Crystal, Space group, Case, observed, Functional, Remark, Result
LiCaAlF6 (lithium calcium hexafluoroaluminate), #149, -, LiCaAlF6 (P-31c): volume = 11.57 Å³/atom (diffraction), HSE06, -, volume 12 Å³ per atom
ordered K1.5Na0.5O, #132, -, -, HSE06, -, computed energy band gap 3.1 eV
Mo2WNb, #65, -, -, PBEsol, -, VRH Poisson's ratio 0.307; polycrystalline longitudinal sound velocity 5.862 km s⁻¹; polycrystalline transverse sound velocity 3.096 km s⁻¹; elastic-constant Debye temperature TD 409.8 K
TeS7, #8, -, -, r²SCAN, -, calculated density 2.32 g cm⁻³; E_compound − E_competing phases 28 meV/atom; cohesive energy (E_coh) 2.84 eV/atom
K2PdBr4 (potassium tetrabromopalladate), #123, -, -, the Bethe-Salpeter equation (on r²SCAN's bands), -, Bethe-Salpeter binding energy Eb of the first singlet exciton 1.744 eV; energy of the first bright exciton relative to the lowest singlet exciton 1547 meV; total oscillator strength of the lowest bright exciton 0.23 per nm³; singlet–triplet energy gap ΔEST 575.2 meV
ZrSiC2, #156, -1.2% [11-20] uniaxial strain, -, r²SCAN, -, strain-induced change in total energy 1.296 meV/atom; uniaxial stress (tension positive) -2.585 GPa
ordered Ta0.5Nb0.5N, #187, -, -, r²SCAN, -, elastic constant C44 238.1 GPa; VRH Poisson's ratio 0.213; polycrystalline longitudinal sound velocity 7.608 km s⁻¹; polycrystalline transverse sound velocity 4.592 km s⁻¹; elastic-constant Debye temperature TD 683.3 K
cubic BAs, F-43m, at 6 GPa, "BAs (zinc blende, F-43m) at ambient pressure: highest zone-centre phonon = 698 cm⁻¹ (single crystal, 294 K, Raman spectroscopy)", PBEsol, without LO-TO splitting, highest-frequency Γ mode without LO–TO splitting 721 cm-1
ZrSnSi2O8, #156, -, -, PBE, doubtful: it includes the strain energy of another functional's geometry, formation energy -2.3 eV/atom
Ag2Tm5Na3Te10, #164, -, -, HSEsol, -, calculated density 6.65 g cm⁻³; E_compound − E_competing phases 25 meV/atom
Th2Y2Yb, #166, -, -, r²SCAN, -, formation energy 0.0 eV/atom
BiSb3Te6, Cm, "sheet, 1 layer", -, SevenNet-0+D3(BJ) (machine-learned potential), -, energy of cleavage 0.4 J/m^2
OsNiTa2, #225, -, -, r²SCAN, -, calculated density 16.62 g cm⁻³; cohesive energy (E_coh) 7.39 eV/atom; density of states at the Fermi level 0.64 per eV per atom
BiLiSb2, #164, -, -, PBEsol, -, total magnetic moment per atom 0.0 Bohr magnetons per atom
Li8SnO6 (octalithium stannate), #148, -, -, GLLB-SC, doubtful, mh* (harmonic average over directions) 2.315 m₀
Al4NiCoRu2, #166, -, -, SevenNet-0 (machine-learned potential), without LO-TO splitting, highest-frequency Γ mode without LO–TO splitting 314 cm-1